Computed values

* tetragonal cobalt palladium silicide CoPdSi (P4/nmm): PBEsol+DMFT electronic specific-heat coefficient γ 4.803 mJ/(mol K²)
* tetragonal La-Ta-Ir compound LaTa2Ir2 (I4/mmm): DFT (r2SCAN) hull distance 0.0 meV per atom, E_coh 7.50 eV atom⁻¹, electronic DOS g(EF) 0.64 per eV per atom, unenhanced Sommerfeld coefficient γ 7.50 mJ/(mol K²), mass per unit volume 13.83 g/cm³, DFT+SOC formation energy -0.699 eV atom⁻¹
* rhombohedral Zr-Ag-Zn compound ZrAg2Zn9 (R-3m): DFT (r2SCAN) hull distance 63 meV per atom, E_coh 2.15 eV atom⁻¹, electronic DOS g(EF) 0.35 per eV per atom, unenhanced Sommerfeld coefficient γ 10.0 mJ/(mol K²), mass per unit volume 8.14 g/cm³
* orthorhombic Mn-Co compound MnCo2 (Cmcm), (010) surface, 12.7 Å thick: PBEsol+DMFT electronic specific-heat coefficient γ 26.145 mJ/(mol K²)
* antiperovskite Ni3ZnC: PBEsol+DMFT electronic specific-heat coefficient γ 12.370 mJ/(mol K²)
* double perovskite barium magnesium tungstate (Ba2MgWO6): DFT-PBEsol lowest ω_opt(Γ) (< 0 if imaginary) 117.5 cm-1, linear CTE α_avg (300 K) 10.31 10⁻⁶/K, Grüneisen coefficient at a temperature of 300 K 1.667, Cp (300 K) 202.7 J/(mol K), entropy S at T = 298.15 K 224.2 J/(mol K); vs expt.: linear thermal expansion coefficient 11.9 10⁻⁶/K (298 to 1473 K, high-temperature X-ray diffraction)
* monoclinic praseodymium neodymium plutonium nitride Pr2Nd3PuN6 (C2/m): DFT (r2SCAN) (remark: 4f levels left out) hull distance 0.0 meV per atom, electronic DOS g(EF) 0.29 per eV per atom, unenhanced Sommerfeld coefficient γ 8.3 mJ/(mol K²), mass per unit volume 8.52 g/cm³, net magnetic moment excluding 4f moments 4.38 μB per formula unit
* VFeCoAl (F-43m): PBEsol+DMFT electronic specific-heat coefficient γ 24.696 mJ/(mol K²)
* AgCO3 (C2/c): DFT (r2SCAN) constant-volume heat capacity at 50 K 20.5 J/(mol K), constant-volume heat capacity at 100 K 44.0 J/(mol K), constant-volume heat capacity at 200 K 67.5 J/(mol K), constant-volume heat capacity at 298 K 81.0 J/(mol K), constant-volume heat capacity at 600 K 105.0 J/(mol K), constant-volume heat capacity at 1000 K 116.0 J/(mol K)
* orthorhombic Nb-Pd-Au compound NbPd6Au5 (Cmmm): DFT (r2SCAN) hull distance 0.0 meV per atom, E_coh 4.25 eV atom⁻¹, electronic DOS g(EF) 0.31 per eV per atom, unenhanced Sommerfeld coefficient γ 8.9 mJ/(mol K²), mass per unit volume 14.76 g/cm³, DFT+SOC formation energy -0.249 eV atom⁻¹
* tetragonal V-Ni-Rh-Zn compound VNiRhZn (P4mm): DFT (r2SCAN) hull distance 53 meV per atom, E_coh 4.39 eV atom⁻¹, electronic DOS g(EF) 0.70 per eV per atom, unenhanced Sommerfeld coefficient γ 6.60 mJ/(mol K²), mass per unit volume 9.04 g/cm³
* tetragonal gold nickel phosphide Au5NiP (P4/mmm): PBEsol+DMFT (remark: doubtful: differences from other cells or methods may come from unequal k-meshes, smearings or other settings) electronic specific-heat coefficient γ 17.990 mJ/(mol K²)